First-principles data

crystal & symmetry & system & theory & result & measured \\
\hline
thorium oxyselenide & P4/nmm, No. 129 & - & rVV10 & computed bandgap 0.9 eV & band gap = 1.65 eV (single crystal, single-crystal optical absorption) \\
Ti$_{3}$Mn$_{2}$Fe & P4/mmm, No. 123 & - & r²SCAN & saturation magnetization 0.29 T; spin polarization at E$_{F}$ -54 % & - \\
MnCoFe$_{6}$Pd$_{2}$Ni$_{2}$ & Pm, No. 6 & 1 + 1 superlattice & OFR2 & net magnetic moment μ 1.9 μB per atom & - \\
lithium tetrachloroaluminate(010) slab & P2$_{1}$/c, No. 14 & outermost layer Li, subsurface Cl, from the bulk band edges & HSE & E$_{vac}$ − E$_{VBM}$ 8.9 eV & - \\